Computed values

Q: What does r²SCAN give for L21 InPt2Sc?
A: The energy of formation is -1.0 eV/atom.

Task: estimate the r²SCAN result for Fe3Ni2Th [P6/mmm].
Answer: net moment 1.3 μB/atom

Task: estimate the r2SCAN+rVV10 result for In4S4SeZn [R3m].
Answer: holes' distance to the next band at their edge 0.00 eV, electrons' least distance to the next band, among the states near their edge 0.91 eV, holes' least distance to the next band, among the states near their edge 0.00 eV, mean mass of the heavier carrier 0.67 mₑ and contrast between the electrons' and the holes' directions 13.7

Task: estimate the r²SCAN result for rock-salt ZrN [Fm-3m].
Answer: electron-phonon coupling constant λ 0.853 and electrons' mean free path at 300 K 4.731 nm
Experimentally, it has an electron–phonon coupling constant of 0.67.

Q: What does GGA-PBEsol give for defect chalcopyrite CdGa2Te4?
A: The volume is 31 Å³/atom.
In the lab, it shows a volume of 31.32 Å³/atom (diffraction).

Q: What does GGA-PBE give for rock-salt SSr?
A: The density is 3.58 g/cm³, the energy above competing phases is -807 meV/atom and the cohesive energy is 4.50 eV/atom.
In the lab, it shows a density of 3.643 g/cm³ and a cohesive energy of 226 kcal/mol (298 K).

Q: What does r²SCAN give for AgC2K2N2 [P-1]?
A: The volume is 29 Å³/atom.

Task: estimate the r2SCAN+rVV10 result for cubic O3PbZr.
Answer: density 8.06 g/cm³, energy above competing phases 84 meV/atom and cohesive energy 6.23 eV/atom
Measurements on O3PbZr (Pm-3m) find a density of 7.9826 g/cm³ (cubic perovskite, 520 K, X-ray density from lattice constant).

Q: What does r2SCAN, of the electrons alone, at long wavelengths give for PdAs2 [C2/c]?
A: The birefringence is 0.974 and the refractive index is 4.758.

Q: What does HSE give for CsCuLa2Se3Te [Cmcm]?
A: The calculated least direct gap is 2.08 eV.

Q: What does GGA-PBEsol give for W2BSi [P-6m2]?
A: The density is 13.13 g/cm³, the mean distance to the nearest neighbour is 2.330 Å, the lattice constant a is 2.959 Å, the lattice constant c is 6.780 Å and the mean distance from the B site to its 6 nearest neighbours is 2.249 Å.

Q: What does PBEsol+DMFT at 600 K with a fixed double counting give for Co4Ge4Mg3 [Immm] (double counting: fixed, kelvin: 600)?
A: The magnetic ions' share of the states at the poorer edge of the gap by DMFT, taken as 0 if there is no gap or a wide band sets it is 0.0 %.